DFT results

DFT (r2SCAN) predicts that LiIn2 (Cmcm) has a volume of 22.9 Å^3/atom. r²SCAN+U gives Cs3NiO2(O2)2 (P-1) a volume of 22.6 Å^3/atom. vdW-DF-cx gives LiAlGe (F-43m) a volume of 18.3 Å^3/atom. Experiment gives it a volume of 17.81 Å³/atom (293 K, diffraction). DFT (PBE) gives MnCl2 (#8) a volume of 24.3 Å^3/atom. DFT (PBE) predicts that rhombohedral Al4C3 (+0.5% biaxial strain in the (0001) plane) has a volume of 11.8 Å^3/atom. Experimentally, unstrained Al4C3 (R-3m) has a volume of 11.42 Å³/atom (diffraction). DFT (PBEsol) predicts that B2 ScAg (Pm-3m) has a volume of 19.3 Å^3/atom. In experiments on ScAg (Pm-3m), the volume is 19.86 Å³/atom (diffraction). DFT (r2SCAN) predicts that CsNaSe2 (R-3m) has a volume of 36.2 Å^3/atom. PET-OMAD-S (machine-learned potential) gives WCr (#221) a volume of 13.5 Å^3/atom. r²SCAN+U predicts that huntite-type ErFe3B4O12 (#155) has a volume of 9.9 Å^3/atom. Experimentally, it has a volume of 10.03 Å³/atom (296 K, diffraction). r²SCAN+U predicts that LiLaO2 (R-3m) has a volume of 17.9 Å^3/atom. DFT (PBEsol) predicts that VWHfC2 (#160) has a volume of 11.8 Å^3/atom. DFT (PBE) predicts that OsTa4Si (#124) (no spin) has a volume of 17.1 Å^3/atom.